* tetragonal Sc3Zn2In (space group P4/mmm, #123): PET-OMat-S (machine-learned potential) V/N 20.1 Å3/atom
* trigonal In4B2As3Sb3 (space group P3m1, #156): r2SCAN+SOC V/N 26.7 Å3/atom
* monoclinic Ag2CdGeSe3Te (space group Cm, #8), -1% [100] uniaxial strain: MACE-MPA-0+D3(BJ) (machine-learned potential) V/N 27.4 Å3/atom
* trigonal IrRuCu2Al4 (space group P3m1, #156): SOGGA V/N 14.3 Å3/atom
* hexagonal Pt2B (space group P63/mmc, #194): vdW-DF3-opt2 V/N 12.8 Å3/atom
* monoclinic Zn5SeTe4 (space group Cm, #8), +1% [001] uniaxial strain: LDA V/N 26.8 Å3/atom
* MgSn5 (space group Cmmm): BEEF-vdW V/N 27.5 Å3/atom
* trigonal SnGeSi (space group P3m1, #156): LDA V/N 24.5 Å3/atom
* tetragonal MgNb2Ni9 (space group P4/mmm, #123): r²SCAN V/N 11.9 Å3/atom
* Al3Cu4 (space group I4/mmm), -0.5% uniaxial strain along [001]: r²SCAN V/N 12.8 Å3/atom
* AuCuZn2 (space group Pmmn), -1.6% biaxial strain in the (001) plane: GGA-PBEsol V/N 13.8 Å3/atom [experiment: unstrained AuCuZn2 (Fm-3m): volume = 14.26 Å³/atom (diffraction)]
* triclinic HfZrMoO6 (space group P1, #1): SevenNet-l3i5 (machine-learned potential) V/N 11.6 Å3/atom